BEEF-vdW gives PtAu5 in C2/m, monoclinic a mean atomic volume of 18.1 Å³/atom. r2SCAN+U gives CuSeF6 in P-1 a mean atomic volume of 12.8 Å³/atom. HSE06+D3 predicts that Mo17SiS36 in P-6m2, hexagonal has a mean atomic volume of 16.7 Å³/atom. r2SCAN+rVV10 gives Rb2GeS3 in C2/m, monoclinic a mean atomic volume of 30.0 Å³/atom. Experimentally, Rb2GeS3 (C2/m) has a volume of 30.40 Å³/atom (296 K, diffraction). r2SCAN+rVV10 predicts that Na3Ce2PuTe6 in C2/m, monoclinic has a mean atomic volume of 33.1 Å³/atom. PET-MAD-S 1.6 (machine-learned potential) gives Sc2Ti2O7 in Fd-3m (at 8 GPa) a mean atomic volume of 10.3 Å³/atom. r2SCAN predicts that ZrPt7 in I4/mmm, tetragonal has a mean atomic volume of 15.8 Å³/atom. r2SCAN predicts that Ca6Au5Ga in Immm has a mean atomic volume of 23.6 Å³/atom. PBEsol gives Be3Hg2ZnS6 in P3m1 (-2.4% biaxial strain in the (0001) plane) a mean atomic volume of 17.6 Å³/atom. PBEsol predicts that Hf2SnSb3 in P-4m2, tetragonal has a mean atomic volume of 23.2 Å³/atom. r2SCAN gives Sc2TiCo2 in Immm, orthorhombic a mean atomic volume of 16.4 Å³/atom. WC predicts that HfNbV4 in F-43m has a mean atomic volume of 15.4 Å³/atom. HSE06 gives La2Au6Al in P-3m1, trigonal a mean atomic volume of 21.8 Å³/atom. r2SCAN predicts that SrW6Br6Cl8 in R-3 has a mean atomic volume of 31.4 Å³/atom. r2SCAN predicts that BaInNpO6 in P-31c has a mean atomic volume of 17.2 Å³/atom. r2SCAN predicts that Zr4Nb3 in P2_1/m, monoclinic has a mean atomic volume of 20.9 Å³/atom.